## Mo₃WS₈ (Imm2, #44), biaxial ε_∥ = -1.5%, (010) plane
PBE+D3(BJ) results
computed smallest direct gap: 1.402 eV

## GeSiO4 (Cmmm), on the lattice of SnSiO4
r²SCAN results
computed smallest direct gap: 1.871 eV

## zinc-blende AlAs (F-43m), -0.75% biaxial strain in the (110) plane
GW (G₀W₀@LDA) results
computed smallest direct gap: 2.593 eV
measured: unstrained AlAs (F-43m): smallest direct gap = 3.0 eV (300 K)

## rock-salt CaSe (Fm-3m), +0.75% uniaxial strain along [001]
GW (G₀W₀@PBE) results
computed smallest direct gap: 4.632 eV
measured: unstrained CaSe (Fm-3m): smallest direct gap = 4.9 eV

## antifluorite dimagnesium germanide (Fm-3m, #225)
DFT-LDA results
remark: doubtful: the gap is so narrow that the bands may be crossed or inverted
computed smallest direct gap: 0.960 eV
measured: smallest direct gap = 1.64 eV (antifluorite, E0 transition at k = 0, tentative assignment, electroreflectance)

## O3-RhNaO₂, biaxial ε_∥ = -4.5%, (0001) plane
GGA-PBEsol results
computed smallest direct gap: 1.325 eV
measured: unstrained RhNaO2 (R-3m): band gap = 1.8 eV (298 K, UV-vis diffuse reflectance)

## In₄P₃As (P-4m2, #115)
HSE06@PBE results
computed smallest direct gap: 1.040 eV

## Ba₂YTaO₆ (barium yttrium tantalate) (Fm-3m, #225), (110) face, 9.0 Å thick film
HSE06@PBE results
computed smallest direct gap: 3.743 eV
measured: bulk Ba2YTaO6 (Fm-3m): band gap = 4.6 eV (powder, diffuse reflectance)